First-principles data

crystal	space group	case	method	remark	result	experiment
rhombohedral RbCrSe<sub>2</sub>	R-3m, no. 166	neutral lithium at an interstitial site (Li<sub>i</sub>), 28-atom cell	PBEsol+DMFT	-	largest lasting moment of a d shell in the paramagnet 3.504 μB; largest instantaneous moment of a d shell 3.670 μB	-
rhombohedral AgPS<sub>2</sub>	R-3, no. 148	-	r2SCAN	-	hole mass (in the ab plane) 2.3 m_e; hole mass (along c) 1.5 m_e	-
HgBeTe₂	I4̄2d, no. 122	(100) face	r2SCAN	-	surface energy 0.37 J/m²	-
monoclinic YAg<sub>2</sub>BiS<sub>4</sub>	P2/m, no. 10	-	r2SCAN	-	bulk modulus 68 GPa	-
Pt2CuAg	R-3m	-	r2SCAN	-	elastic constant (C11) 338 GPa; elastic constant (C12) 141 GPa; elastic constant (C13) 130 GPa; elastic constant (C33) 294 GPa; elastic constant (C44) 43.0 GPa; elastic constant (C14) 18.1 GPa	-
C9H20N2O4	Cmc21	-	r2SCAN+rVV10	-	nearest neighbours (H–O) 0.98 Å; nearest neighbours (H–N) 1.04 Å; nearest neighbours (C–H) 1.09 Å; nearest neighbours (O–N) 1.24 Å; nearest neighbours (C–N) 1.52 Å	-
rhombohedral Tl<sub>2</sub>HfW<sub>3</sub>O<sub>12</sub>	R-3m, no. 166	-	r2SCAN shifted to the HSE06 gap	-	onset of direct absorption at 1 per μm 4.20 eV; calculated onset above band gap 0.19 eV; onset of direct absorption at 10 per μm 4.60 eV; direct absorption at 589 nm 0.00 per μm; efficiency of an ideal solar cell 0.5 μm thick by direct absorption 0.0 %	-
K2Fe(SeO4)2·2H2O	P-1	-	r2SCAN+U	-	nearest neighbours (H–O) 0.98 Å; nearest neighbours (Se–O) 1.63 Å; nearest neighbours (Fe–O) 2.11 Å; nearest neighbours (K–O) 2.74 Å	-
monoclinic KHI<sub>2</sub>	C2/m, no. 12	-	r2SCANh	-	calculated band gap 4.41 eV	-
CH4N2Se	Pmc21	+5.4% shear strain between [100] and [001]	HSE06+BSE	-	binding energy of the lowest direct exciton 1.045 eV; energy of the lowest bright exciton 3.406 eV; refractive index at 589 nm with excitons 2.050	-
KNaCu2Te2	P-3m1	-	optB88-vdW	-	volume 25.9 Å³ per atom	-
hexagonal V<sub>4</sub>GaSnC<sub>2</sub>	P-6m2, no. 187	on the lattice of V4GaGeC2	r2SCAN	-	lowest optical phonon at the zone centre (negative if imaginary) 100.7 cm⁻¹	-
Ca2Au2Bi	Cmmm	-	r2SCAN+rVV10	-	interband ε2 (0.5 eV) 7.8; interband ε2 (0.75 eV) 9.6; interband ε2 (1 eV) 14; interband ε2 (1.25 eV) 14; interband ε2 (1.5 eV) 14; interband ε2 (2 eV) 10	-
triclinic Pb<sub>2</sub>CrF<sub>6</sub>	P-1, no. 2	-	r2SCAN+U	-	nearest neighbours (Cr–F) 1.98 Å; nearest neighbours (Pb–F) 2.40 Å	-
trigonal BaSrCaMgSi<sub>2</sub>O<sub>8</sub>	P3m1, no. 156	holes in the valence band	r2SCAN + SOC	-	Seebeck coefficient at 600 K (doping 1e+18 per cm³) 840 μV/K; Seebeck coefficient at 600 K (doping 1e+19 per cm³) 642 μV/K; Seebeck coefficient at 600 K (doping 1e+20 per cm³) 444 μV/K; Seebeck coefficient at 600 K (doping 1e+21 per cm³) 246 μV/K	-
β-SnB<sub>4</sub>O<sub>7</sub>	-	tin self-interstitial (Sn<sub>i</sub>), in the growth that favours it most	r2SCAN with HSE06 band edges	further charges may be stable	formation energy with Fermi level at valence band top (charge +2) 2.30 eV; formation energy with Fermi level at valence band top (charge +1) 5.38 eV; formation energy with Fermi level at valence band top (charge 0) 8.48 eV	-
chalcopyrite AgAlTe<sub>2</sub>	-	-	AM05	-	energy of formation -0.29 eV per atom	-
cubic Ho<sub>4</sub>FeGa<sub>12</sub>	Im-3m, no. 229	-	r2SCAN	metallic, and in good metals electrons carry most of the heat	bulk over shear modulus 1.52; longitudinal sound speed 4.37 km/s; transverse sound speed 2.59 km/s; mean sound speed 2.86 km/s; Debye temperature 325 K; minimum lattice thermal conductivity 0.77 W/(m K)	-
Sr3Ga2P4	C2/c	(110) surface, ending in Sr over P	r2SCAN	-	surface energy 0.72 J/m²	-
trigonal DyMn<sub>2</sub>O<sub>6</sub>	P-31m, no. 162	-	r2SCAN	-	volume 11.1 Å³ per atom	-
cubic YRh<sub>2</sub>	Fd-3m, no. 227	-	r2SCAN	-	energy of formation -0.78 eV per atom	formation enthalpy = -196.2 kJ/mol (powder, direct synthesis calorimetry at 1473 K)
monoclinic Cs<sub>2</sub>TiSe<sub>4</sub>	C2/m, no. 12	(11-2) face	r2SCAN+rVV10	-	surface energy 0.25 J/m²	-
Co2RhPt	I4/mmm	-	r2SCAN	-	calculated band gap with spin-orbit coupling 0.00 eV	-
AlGeTe3	P-31m	(10-11) surface, ending in Te over Al	r2SCAN+rVV10	-	surface energy 0.34 J/m²	-
tetragonal Ca<sub>6</sub>AgIn<sub>2</sub>	P4<sub>2</sub>/mnm, no. 136	-	r2SCAN	-	colour CIELAB (L*) 86; colour CIELAB (a*) 1; colour CIELAB (b*) 2; colour CIELAB (C*) 2	-
wolframite InNbO<sub>4</sub>	-	substitutional strontium impurity at the niobium site (Sr<sub>Nb</sub>), 1 in 4	PBEsol	-	net spin moment of the cell 3 μB; largest spin moment on one atom 0.430 μB	-
monoclinic C<sub>7</sub>H<sub>5</sub>P	Pc, no. 7	at 1.5 GPa	HSE06+D3	-	volume 10.8 Å³ per atom	-
Mn<sub>0.25</sub>Rh<sub>0.75</sub>Sn<sub>2</sub>	I4/mcm, no. 140	chemically disordered alloy	r2SCAN	-	volume 20.0 Å³ per atom	-
CsCeCoSe3	Cmcm	-	r2SCAN+rVV10	-	states at the Fermi level per eV per atom of its element (Ce 5d) 0.052; states at the Fermi level per eV per atom of its element (Ce 4f) 2.12; states at the Fermi level per eV per atom of its element (Co 3d) 0.22; states at the Fermi level per eV per atom of its element (Se 4p) 0.015	-
cubic V<sub>6</sub>SbP	F4<sub>1</sub>32, no. 210	-	r2SCAN	-	bulk modulus 202 GPa	-
rhombohedral SrNiSb<sub>2</sub>O<sub>6</sub>	R3, no. 146	on the lattice of SrPdSb2O6	HSE06	-	largest spin moment on one atom 1.729 μB	-
Li3FeRhO5	P-1	-	r2SCAN+U	-	energy of formation -1.76 eV per atom	-